Simulation summary

MgBa₃Se₂S₃ [P6₃/mcm, no. 193]
functional: r2SCAN+rVV10
ρ_calc: 4.84 g/cm3
cohesive energy: 4.53 eV/atom
density of states at the Fermi level: 0.201 per eV per atom

GaTeCl [Pnnm, no. 58]
functional: r2SCAN+D4
average volume per atom: 29.0 Å^3/atom
expt.: volume 28.80 Å³/atom (diffraction)

wurtzite HgSe [P63mc]
functional: DFT (PBEsol)
remark: without LO-TO splitting
highest phonon wavenumber at q = 0 (without LO–TO splitting): 175 cm^-1
expt.: HgSe (F-43m): highest zone-centre phonon 133 cm⁻¹ (90 K, Raman scattering)

MgSr₂P₂ [Cmc2₁, no. 36]
functional: LAK
calculated band-gap energy: 1.91 eV

MgRb₂Br₄ [I4/mmm, no. 139]
functional: r2SCAN+rVV10
calculated smallest valence-to-conduction band separation at the same k-point: 4.79 eV

L12 MgAg3 [Pm-3m], -2.4% biaxial strain in the (001) plane, other dimensions held
functional: DFT (PBEsol)
intrinsic resistivity at 300 K: 2.7 μΩ cm

RhHf₆As₂ [P6̄2m, no. 189]
functional: DFT (r2SCAN)
ρ_calc: 12.69 g/cm3
cohesive energy: 6.28 eV/atom
density of states at the Fermi level: 0.52 per eV per atom

Zr₂Mg₂C [P3̄m1, no. 164]
functional: DFT (r2SCAN)
average volume per atom: 19.9 Å^3/atom

NaAgSe [Pnma]
functional: r2SCAN+rVV10
me*: 0.12 m0

Cs₂PbCl₆ (caesium hexachloroplumbate(IV)) [Fm3̄m, no. 225]
functional: r2SCAN+rVV10
pressure derivative of the average refractive index (dn/dP): 58.10 10⁻³ per GPa
max. stress optical coefficient (SOC): 28.02 per TPa
largest longitudinal-mode acousto-optic figure of merit: 83.45 10⁻¹⁵ s³/kg
highest value of the Brillouin figure n⁷p²/(ρv): 529 10⁻⁹ m² s/kg

SnCdY [P4/nmm, no. 129]
functional: DFT (r2SCAN)
ρ_calc: 6.99 g/cm3
cohesive energy: 3.35 eV/atom
density of states at the Fermi level: 0.457 per eV per atom

In₂GaB₂AlAs₆ [Cm, no. 8]
functional: optB88-vdW
heat of formation: -0.10 eV/atom